Computed values

DFT (r2SCAN) gives Ta3C (R-3m) a plasma energy ħω_p of 4.09 eV, a root mean square (RMS) electron velocity on the Fermi surface of 4.68 ×10⁵ m/s, a product of electrical resistivity ρ and carrier mean free path λ of 14.4 ×10⁻¹⁶ Ω m², a smallest intraband plasma frequency of 2.84 eV, a maximum Drude plasma frequency of 4.59 eV and a ρλ product along the best axis of 11.5 ×10⁻¹⁶ Ω m².
hybrid DFT (HSE06) predicts that SrLaCuS3 (Cmcm) (-1.6% uniaxial strain along [010]) has a calculated minimum direct band gap of 2.605 eV. In the lab, unstrained SrLaCuS3 (alloy, Pnma) shows a band gap of 1.86 eV (diffuse reflectance).
DFT (r2SCAN) predicts that forsterite (Mg2SiO4) (Pnma) has a coefficient of thermal expansion (CTE) in the a direction at 300 K of 10.3 ppm/°C, a thermal expansion coefficient along the b axis at 300 K of 10.4 ppm/°C and a coefficient of thermal expansion (CTE) in the c direction at 300 K of 7.1 ppm/°C. When Mg2SiO4 (Pnma) is measured, the linear thermal expansion coefficient is 9.8 10⁻⁶/K (forsterite, ceramic, mean up to 200 C) and the linear thermal expansion coefficient is 6 10⁻⁶/K (along c, 298 K, powder XRD).
PBEsol+DMFT at 600 K, paramagnetic gives Mo2N (I41/amd) a m*/m_band (DMFT) of 1.14, an electronic specific heat coefficient γ per formula unit from dynamical mean-field theory of 5.8 mJ/(mol K²), an instantaneous local moment (DFT+DMFT) of 1.73 μ_B, a local magnetic moment at long times in dynamical mean-field theory of 0.10 μ_B and an energy gap from paramagnetic DMFT of 0.0 eV. In the lab, Mo2N (phase not stated) shows a band gap of 0 eV (a metal, no gap).
r2SCAN+rVV10 gives Te1 Zr2 (C2/m) a CIELAB lightness L* of 72, a CIE 1976 a* coordinate of 1, a b* value of 3 and a C*_ab of 3.
DFT (r2SCAN) gives Au2 Y1 Zn3 (P6/mmm) a near-Fermi-level density of states (DOS, window half-width ≈ 0.2 eV) of 0.382 states/eV per atom, an intraband plasma frequency ω_p (isotropic average) of 4.807 eV, an intraband plasma energy for polarisation parallel to the basal plane of 4.114 eV, an intraband plasma energy for polarisation parallel to the c axis of 5.955 eV, a (ρλ)_avg over directions of 16.16 10⁻¹⁶ Ω m² and a ρ_0λ within the basal plane of 18.96 10⁻¹⁶ Ω m².
r2SCAN+U predicts that Cl6 Cs1 Pd1 Pu1 (P312) has an opposite-spin valence band edge below the VBM of 0.43 eV and a CBM offset between the two spin channels of 2.65 eV.
DFT (r2SCAN) predicts that Au3 Sc4 Sn1 (R3̄m) has a Sc 3d orbital occupancy per atom of 1.9, a centroid of the occupied Sc 3d PDOS (E_F = 0) of -2.26 eV, an Au 5d orbital occupancy per atom of 9.6, a centroid of the occupied Au 5d PDOS (E_F = 0) of -5.10 eV, a Sn 5s orbital occupancy per atom of 1.5 and a centroid of the occupied Sn 5s PDOS (E_F = 0) of -7.87 eV.
r2SCAN+rVV10 predicts that Mo3 S2 Te6 W1 (Imm2) (biaxially strained by +1.5% in the (010) plane) has a hole conductivity effective mass (directional harmonic mean) of 1.165 m_0 and a mean in-plane stress σ_∥ (positive = tensile) of 2.528 GPa.
DFT (r2SCAN) predicts that Fe2Zn3 (I4/mmm) has a rigidity modulus of 45.6 GPa, an E of 122 GPa, a Poisson ratio (ν) of 0.34, a theoretical density of 7.96 g cm⁻³, a modulus of hydrostatic compression of 124 GPa and a universal anisotropy of 6.1.
r2SCAN+rVV10 with HSE06 band edges gives a substitutional W impurity at the Ta site in Ag3 S4 Ta1 (P4̄3m) a (+/0) charge transition level above the VBM of 1.25 eV, a (+/0) charge transition level below the CBM of 1.53 eV, a (0/-) charge transition level above the VBM of 2.37 eV and a (0/-) charge transition level below the CBM of 0.41 eV.
r2SCAN+rVV10 predicts that Ga1 La5 Se8 (I4̄) has an E_hull of 37 meV/atom, an E_coh of 5.39 eV per atom and a theoretical density of 6.22 g cm⁻³.